DFT results

Ga3Y (space group Pm-3m) was studied in r2SCAN, where its ΔH_f equals -0.54 eV per atom. Within r2SCAN, FrO8Se2Tl (space group R-3) is found to have an electron effective mass of 0.71 mₑ. Within r2SCAN, amorphous Al–Y–B–Si–O (13.4 at.% Al, 8.8 at.% Y, 8.1 at.% B, 8.1 at.% Si and 61.6 at.% O) (remark: a learned potential made the glass) is found to have a low-frequency dielectric constant of 8.539. AlB6Hf2 (space group P6/mmm) was studied in r2SCAN, where its Bader volume averaged over Hf sites equals 11.3 Å3, its Bader volume averaged over Al sites equals 4.4 Å3 and its Bader volume averaged over B sites equals 9.6 Å3. Within r²SCAN+rVV10, FeLa2O6Ti (space group P21/c) (remark: doubtful: it includes the strain energy of another functional's geometry) is found to have a ΔH_f of -3.29 eV per atom. gamma-indium(III) selenide (space group P61) was studied in HSE06, where its n-type Fermi surface complexity factor N_v*K* from HSE06 equals 1, its minimum eigenvalue of the electron effective mass tensor at the HSE06 level equals 0.15 mₑ, its HSE06 electron effective mass along the heaviest direction equals 0.19 mₑ, its min[E_CB2(k) − E_CB1(k)] for k near the CBM (HSE06) equals 0.57 eV, its assured electron complexity factor (HSE06) equals 1 and its assured conduction-band density of states effective mass at the HSE06 level equals 0.16 mₑ. Within r2SCAN, a self-trapped hole in dolomite CaMg(CO3)2 (space group R-3) is found to have a trapping energy E_trap of 1.05 eV, a level position above the VBM of 2.27 eV, a lattice deformation energy of 1.22 eV and a hopping energy barrier E_hop of 0.30 eV. A substitutional vanadium impurity at the Ta site in monoclinic rubidium tantalate (space group C2/m) (4i position, fractional coordinates 0.26, 0, 0.7) was studied in HSE06, where its E(3+/2+) - E_VBM equals 1.01 eV, its E_CBM - E(3+/2+) equals 4.12 eV, its E(2+/0) - E_VBM equals 1.04 eV, its E_CBM - E(2+/0) equals 4.09 eV, its acceptor ionization energy (0/−) equals 2.60 eV and its E_CBM - E(0/−) equals 2.53 eV. N4YZr5 (space group C2/m) was studied in r2SCAN, where its ħω_p equals 3.04 eV, its rms Fermi velocity ⟨v_F²⟩^(1/2) equals 3.80 ×10⁵ m/s, its ρλ equals 21.6 ×10⁻¹⁶ Ω m², its smallest principal plasma frequency equals 2.10 eV, its ω_p,max equals 4.06 eV and its ρ_0λ along the best axis equals 12.6 ×10⁻¹⁶ Ω m². CoF3 (space group P4/mbm) was studied in r²SCAN+U shifted to the HSE06 gap, where its refractive index at 589 nm (E ⊥ c) equals 1.68 and its refractive index at 589 nm for light polarized along c equals 1.62. Experiment gives CoF3 (R-3c) a refractive index of 1.703 (at 589 nm, in the basal plane) and a refractive index of 1.726 (at 589 nm, along c). BaSb2Sr2 (space group P-3m1) was studied in r²SCAN + SOC (remark: The undoped crystal's own electrons and holes change the coefficient by 10 μV/K or more up to 10¹⁸ per cm³ at 900 K, and the second set's often at heavier doping and lower temperature too. Those values hang on the gap, and on giving electrons and holes the same relaxation time. r2SCAN usually makes a gap too narrow. HSE06 gives these bands a gap of 1.58 eV), where its Seebeck tensor component S_aa at 900 K without doping equals -430 μV K⁻¹ and its undoped c-axis Seebeck coefficient at 900 K equals -292 μV K⁻¹. TaFeP (space group Pnma) was studied in optB86b-vdW (remark: doubtful: it includes the strain energy of another functional's geometry), where its ΔH_f equals -0.88 eV per atom. Ag3Al5IrRu (space group Cm) (with the lattice vectors of RuIrCu3Al5) was studied in PBEsol, where its density of states within about 0.2 eV of the Fermi energy equals 0.282 states/eV per atom. I2PuSe2 (space group P-1) was studied in r²SCAN+rVV10 shifted to the HSE06 gap, where its calculated E_onset − E_g equals 0.12 eV, its photon energy at which the direct absorption coefficient reaches 10 μm⁻¹ equals 1.21 eV, its direct absorption coefficient at 589 nm equals 13 per μm and its ideal solar cell efficiency η (thickness L = 0.5 μm, direct absorption) equals 25.7 %. N4Ta2VZr (space group P4mm) was studied in PBEsol+DMFT (remark: not the ground state), where its largest paramagnetic-state d-shell local moment at long times equals 1.242 μB, its maximum instantaneous local moment of a d shell equals 2.055 μB and its m*/m_band equals 2.217. Zr2TiN3 (space group I4/mmm) was studied in r2SCAN, where its Fermi-level DOS projected onto Zr 4d orbitals (per eV per Zr atom) equals 0.41, its Fermi-level DOS projected onto Ti 3d orbitals (per eV per Ti atom) equals 1.05 and its Fermi-level DOS projected onto N 2p orbitals (per eV per N atom) equals 0.11. K2BeF4 (space group Pnma) was studied in r2SCAN, where its rms displacement of K along the a axis at 298 K equals 0.120 Å, its r.m.s. amplitude of vibration of potassium parallel to the b axis at 298 K equals 0.140 Å, its 298 K rms displacement ⟨u_c²⟩^(1/2) of potassium atoms equals 0.141 Å, its rms displacement of Be along the a axis at 298 K equals 0.107 Å, its r.m.s. amplitude of vibration of beryllium parallel to the b axis at 298 K equals 0.115 Å and its 298 K rms displacement ⟨u_c²⟩^(1/2) of beryllium atoms equals 0.111 Å. Within r2SCAN, Ge4La3Ni2 (space group C2/m) is found to have an average interband ε₂ between 800 and 2500 nm of 28. Within OFR2, CuGaNSr (space group P4/nmm) is found to have a density of states within about 0.4 eV of the Fermi energy of 0.294 states/eV per atom. Within r2SCAN, LiAu2 (space group Cmcm) is found to have a ΔH_f of -0.42 eV per atom. Sr3CaCoO6 (space group R-3c) was studied in r²SCAN+U, where its ΔH_f equals -2.63 eV per atom. A substitutional C impurity at the O site adjacent to a Cu interstitial (C_O–Cu_i) in α-alumina (space group R-3c) was studied in HSE06 (remark: C_O–Cu_i(+7) may not be converged; the host may rearrange around C_O–Cu_i(+7); C_O(+4) may not be converged; a level of C_O–Cu_i may be missing), where its E_bind (energy released on pairing) for C_O^4+ + Cu_i^3+ -> (C_O–Cu_i)^7+ equals -1.79 eV. Within PBEsol, wolframite nickel tungstate (+0.75% equibiaxial strain in (010)) (remark: not the ground state) is found to have a cell volume per atom of 10.5 Å³/atom. Experimentally, unstrained NiWO4 (P2/c) has a volume of 10.65 Å³/atom (diffraction). CdC2O4·3H2O (space group P-1) was studied in r²SCAN+rVV10, where its B/G equals 2.49, its longitudinal speed of sound equals 4.16 km s⁻¹, its transverse elastic wave velocity v_t equals 2.13 km s⁻¹, its average speed of sound equals 2.38 km s⁻¹, its Debye temperature (Θ_D) equals 337 K and its minimum lattice thermal conductivity equals 1.1 W m⁻¹ K⁻¹. Within r2SCAN, CaMg14Si (space group Amm2) is found to have a Fermi-level DOS projected onto Ca 3d orbitals (per eV per Ca atom) of 0.72 and a Fermi-level DOS projected onto Si 3p orbitals (per eV per Si atom) of 0.50. CSbTi2 (space group R-3m) was studied in SevenNet-l3i5 (machine-learned potential), where its Voigt–Reuss–Hill shear modulus equals 42.81 GPa, its Hill Young's modulus E_H equals 115.7 GPa, its elastic stiffness coefficient c11 equals 208.2 GPa, its elastic stiffness coefficient c12 equals 98.74 GPa, its elastic stiffness coefficient c13 equals 91.09 GPa and its elastic stiffness coefficient c33 equals 193.7 GPa. Within r²SCAN+U, the AgF6Mo(010) surface (space group P-1) (F termination above 2 F) is found to have an outward displacement of the outermost F atoms relative to the slab centre of 0.03 Å. F4Fr2Mg (space group I4/mmm) was studied in r2SCAN, where its elastic modulus c11 equals 66.1 GPa, its elastic modulus c12 equals 32.8 GPa, its elastic modulus c13 equals 18.8 GPa, its elastic modulus c33 equals 39.1 GPa, its elastic modulus c44 equals 12.8 GPa and its elastic modulus c66 equals 37.8 GPa. AlCuGeTe4 (space group I-4) was studied in r2SCAN, where its ρ_calc equals 5.37 g/cm³, its energy relative to the most stable decomposition products equals -3 meV/atom and its cohesive energy of the solid equals 3.19 eV per atom. Within r2SCAN, Cu4Ga3La2Pt (space group P-4m2) is found to have a total DOS at the Fermi energy calculated with SOC of 0.55 per eV per atom. Pd6AuCu (space group P4/mmm) was studied in PBEsol, where its bulk modulus B equals 197 GPa. Conduction electrons in BaIn2La2S7 (space group Pbam) was studied in r²SCAN + SOC, where its peak τ-scaled power factor σS²/τ at 600 K equals 9.2 ×10¹⁰ W/(m K² s) and its peak τ-scaled power factor σS²/τ at 900 K equals 16 ×10¹⁰ W/(m K² s).